* melilite-type Be₂Y₂GeO₇: HSE06 calculated least direct gap 6.44 eV
* RbTbSe2 (space group R-3m): revPBE volume 32.5 Å³/atom; vs experiment: volume = 30.37 Å³/atom (153 K, diffraction)
* Sn₃Se₂S₂ (space group C2/m), mobile electrons: r²SCAN+SOC (remark: The undoped crystal's own electrons and holes change the coefficient by 10 μV/K or more up to 10¹⁸ per cm³ at 600 K and up to 10¹⁹ at 900 K, and the second set's often at heavier doping and lower temperature too. Those values hang on the gap, and on giving electrons and holes the same relaxation time. r2SCAN usually makes a gap too narrow. HSE06 gives these bands a gap of 0.94 eV) highest power factor over relaxation time (300 K) 7.9 ×10¹⁰ W/(m K² s), highest power factor over relaxation time (600 K) 22 ×10¹⁰ W/(m K² s), highest power factor over relaxation time (900 K) 36 ×10¹⁰ W/(m K² s)
* Ga₄Ir₃RhY₂ (space group P4̄m2): r2SCAN shear modulus 31.0 GPa, Young's modulus 87.1 GPa, Poisson ratio 0.40, density 10.5 g/cm³, hydrostatic bulk modulus 150 GPa, universal anisotropy index 0.34
* SnSrSSe (space group Pmm2): HSE06 calculated band gap 0.54 eV
* TcAg₂Br₆ (space group R3̄): r²SCAN+rVV10 mean Bader charge (Ag) 0.54 e, mean Bader charge (Tc) 1.41 e, mean Bader charge (Br) -0.41 e
* TiMgCu₂S₄ (space group I4̄2m), F_S defect, optimal growth conditions for forming the defect: r²SCAN with HSE06 band edges (remark: further charges may be stable) formation energy with Fermi level at valence band top (charge +1) 0.55 eV, formation energy with Fermi level at valence band top (charge 0) 2.12 eV
* Sc3Si2 (space group P4/mbm): r2SCAN elastic constant (C11) 202 GPa, elastic constant (C12) 50.0 GPa, elastic constant (C13) 56.1 GPa, elastic constant (C33) 140 GPa, elastic constant (C44) 80.4 GPa, elastic constant (C66) 58.9 GPa
* bilayer with WSTe on top of PtSTe: r²SCAN+rVV10 binding energy 16.26 meV/Å², spacing 3.997 Å, interface dipole -0.115 eV
* TiO₄H₄(311) surface (space group Fdd2): r²SCAN+U+rVV10 (remark: perhaps lowered by a distortion) surface energy 0.57 J/m2
* PtVSi (space group Pnma): r²SCAN shifted to the HSE06 gap refractive index at 589 nm (along a) 3.33, refractive index at 589 nm (along b) 5.01, refractive index at 589 nm (along c) 4.01
* RbAuSe2 (space group P4/mbm): r²SCAN+rVV10 shear modulus 13.9 GPa, Young's modulus 35.5 GPa, Poisson ratio 0.28, density 6.34 g/cm³, hydrostatic bulk modulus 24.6 GPa, universal anisotropy index 1.3
* AlPt₂SrGe (space group P4/nmm): PET-OMAD-S (machine-learned potential) volume 19.2 Å³/atom
* anatase (TiO₂), Y_Ti–Al_Ti center: HSE06 (remark: the host may rearrange around Al_Ti–Y_Ti(+1); a lower state of Al_Ti–Y_Ti(+1) may be missing) net spin moment (charge +1) 1 μB
* InRh₃Mg₂ (space group Cmmm), uniaxial strain ∥ [100]: -2.25%, transverse dimensions constant: PBEsol lowest optical phonon at the zone centre (negative if imaginary) 87.11 cm⁻¹
* In₂Ir₃Zr₂ (space group R3̄m): r2SCAN interband ε2 (0.5 eV) 21, interband ε2 (0.75 eV) 26, interband ε2 (1 eV) 30, interband ε2 (1.25 eV) 23, interband ε2 (1.5 eV) 18, interband ε2 (2 eV) 18
* BaSn2P2 (space group R-3m): HSE06 formation energy -0.54 eV/atom
* InPdRuCd (space group F4̄3m): HSE06 lowest optical phonon at the zone centre (negative if imaginary) 149.7 cm⁻¹
* PtOs₂La₆Br₃ (space group C2/m): r²SCAN+rVV10 formation energy -1.16 eV/atom
* CuRhFe₂ (space group I4/mmm): r2SCAN calculated band gap 0.00 eV
* Sn₃Si₇ (space group I4̄m2), ε_[110] = +1.5%, uniaxial: r2SCAN mean transverse strain -0.422 %
* SnMgSrSe₄ (space group Fdd2): r²SCAN+D4 formation energy -1.30 eV/atom
* Cu₂Ti₂GeSi(120) surface (space group Pmn2₁): r2SCAN adsorption energy of H by r2SCAN -0.63 eV
* Mg₃Co₂Y (space group P6/mmm): optB86b-vdW density of states within about 0.2 eV of the Fermi level 1.002 states/eV per atom, spin polarisation near the Fermi level -51.44 %, largest spin moment on one atom 0.768 μB
* UPb₂K₃Se₆ (space group C2/m): r²SCAN+rVV10 sizes of spin moments (with spin-orbit coupling, U) 1.22 μB
* InScMgS₄ (space group Imma), T = 300 K: r2SCAN cubic forces at classical thermal displacements percent of harmonic 21, four phonon percent of heat carrying phonons scattering 7, tunnelling percent of conductivity 3
* CdIrAsO6 (space group P-31c): r2SCAN sizes of spin moments (with spin-orbit coupling, Ir) 0.70 μB
* GaGeS (space group C2/m): rev-vdW-DF2 calculated band gap 0.00 eV
* Be₄LiP₃ (space group I4̄m2): r2SCAN shear modulus 37 GPa, Young's modulus 92 GPa
* ZrS₂ (space group R3̄m): r²SCAN+rVV10 mean Bader basin volume (Zr) 12.3 Å³, mean Bader basin volume (S) 28.5 Å³
* NbRh3 (space group Pm-3m): r2SCAN lattice constant a 3.869 Å, density 11.52 g/cm³, mean distance to the nearest neighbour 2.736 Å, mean distance from Nb to its 12 nearest neighbours 2.736 Å; vs experiment: a = 3.865 Å (L1_2)
* AmCs₂O₂Cl₄ (space group C2/m): r²SCAN+rVV10 hole mass (at 28° from [101]) 1.7 m_e, hole mass (along b) 3.0 m_e, hole mass (at 10° from [10−1]) 4.9 m_e